According to DFT (r2SCAN), monoclinic Cs2ZrCl4Br2 in C2/m has a formation energy of -2.23 eV per atom. At the r²SCAN with HSE06 band edges level, the Ga_Be defect in tetragonal SrBe2N2 in I4/mcm (at the chemical potential limit most favorable to the defect) shows a formation energy E_f of the defect with charge +1 for a Fermi level at the top of the valence band of -0.29 eV and a formation energy E_f of the defect with charge -1 for a Fermi level at the top of the valence band of 4.94 eV. According to DFT (r2SCAN), a (11-20)-oriented rhombohedral InSbO3 surface in R3m (film 5.9 angstroms in thickness) (remark: doubtful: the cells may differ in a second way, such as a distortion that only some of them made, so their differences needn't come from the stated change) has a CBM depth below vacuum of 3.55 eV. According to r²SCAN+rVV10, orthorhombic ordered Sc2PSe0.75S0.25 in Fmm2 (remark: doubtful: it includes the strain energy of another functional's geometry) has a formation energy of -1.92 eV per atom. According to DFT (r2SCAN), trigonal LaSn3Si3 in P3 has a mean atomic volume of 24.6 A^3/atom. At the PET-MAD-S 1.6 (machine-learned potential) level, tetragonal HfPd4Au4 in I4/mmm shows a mean atomic volume of 16.6 A^3/atom. According to DFT-PBEsol, FrPtF6 in R-3m (-1% biaxial strain in the (0001) plane) has a lowest zone-center optical phonon frequency (negative if imaginary) of 40.30 cm⁻¹. According to AFQMC on the volume (with the RPA's size correction and r²SCAN's curve), ScAlCO in P63mc has an auxiliary-field QMC bulk modulus B of 190 GPa and an equilibrium volume V0 from auxiliary-field QMC of 11.60 A^3/atom. Experimentally, ScAlCO (R-3m) has a volume of 11.55 Å³/atom (293 K, diffraction).